formula; symmetry; method; calculated band gap [eV]; measured
orthorhombic perovskite BaCeO3; Pnma, #62; HSE06 hybrid DFT; 4.13; band gap 4.1 eV (optical absorption)